Calculated properties

Li₂CaAl (space group Fm3̄m) | PBEsol with the coupling to phonons | Sommerfeld coefficient γ: 12.46 mJ/(mol K²)
RbLuO₂ (space group R3̄m) | r²SCAN | lattice constant a: 3.410 Å | lattice constant c: 19.48 Å; vs measured: a = 3.4, c = 19.15 Å (diffraction)
CsBa₄Au₃Sb₂ (space group R3m) | r²SCAN+rVV10 | density: 7.22 g/cm³ | energy above competing phases: 93 meV/atom | cohesive energy: 3.56 eV/atom
Ca₃MoO₆ (space group P2₁/c) | r²SCAN | density: 4.06 g/cm³ | energy above competing phases: 8 meV/atom | cohesive energy: 5.83 eV/atom